First-principles data

At the r2SCAN with HSE06 band edges level, an indium-on-nitrogen antisite in Mg2InPN4 [Pmn2_1] (site 4b at 0.21 0.82 0.1) (remark: further charges may be stable) shows a 0–0 transition energy for electron capture starting from charge state +3 of 1.81 eV, a Franck-Condon shift d_FC for capture of an electron by a center of charge +3 of 0.54 eV, a mean phonon energy ħω for electron capture at q = +3 of 62 meV, a Huang–Rhys factor (lower bound) for electron capture in the +3 charge state of 8.8, a classical CC-diagram barrier to nonradiative electron trapping by a defect of charge +3 of 0.73 eV and a luminescence peak if a centre of charge +3 captures an electron radiatively of 1.26 eV.
According to r2SCAN+rVV10, C13H11NSSe [P-1] has a V_zz at the S nucleus of -22.6 ×10²¹ V/m², a S quadrupolar asymmetry parameter η_Q of 0.80, an unsigned quadrupole coupling constant (QCC) of S of 37.9 MHz and a highest nuclear quadrupole resonance frequency of sulfur of 20.9 MHz.
According to r2SCAN+U, FeP4O11 (iron(II) ultraphosphate) [P2_1/c] has a V/N of 13.5 Å^3/atom. Experimentally, FeP4O11 (P-1) has a volume of 12.67 Å³/atom (293 K, diffraction).
According to HSE06+D3(BJ), PdGeSe4 [P2/m] has a lowest zone-centre optic mode frequency (negative when imaginary) of 90.55 cm⁻¹.
At the DFT-r2SCAN level, CuPH2Se4 [P1] shows a V_zz at the Cu nucleus of -1.13 ×10²¹ V/m², a Cu quadrupolar asymmetry parameter η_Q of 0.57, an unsigned quadrupole coupling constant (QCC) of Cu of 6.00 MHz, a highest nuclear quadrupole resonance frequency of copper of 3.16 MHz, a V_zz at the P nucleus of -3.53 ×10²¹ V/m² and a P quadrupolar asymmetry parameter η_Q of 0.80.
According to DFT-r2SCAN, a neutral actinium monovacancy in AcOCl (actinium oxychloride) [P4/nmm] (24-atom cell, from the pure elements) has a formation energy E_f of 14.23 eV.
According to DFT-r2SCAN, CaScIO6 [P-31c] has an unsigned quadrupole coupling constant (QCC) of Sc of 18.4 MHz, a highest nuclear quadrupole resonance frequency of scandium of 3.95 MHz, a V_zz at the I nucleus of 0.91 ×10²¹ V/m², an I quadrupolar asymmetry parameter η_Q of 0.00, an unsigned quadrupole coupling constant (QCC) of I of 15.1 MHz and a highest nuclear quadrupole resonance frequency of iodine of 4.54 MHz.
According to r2SCAN with HSE06 band edges, Li on Be's site in BeAl2SiN4 [I-42m] (in the growth that favours it most) (remark: further charges may be stable) has a formation energy (charge 0, Fermi level at VBM) of 2.14 eV and a formation energy (charge -1, Fermi level at VBM) of 3.47 eV.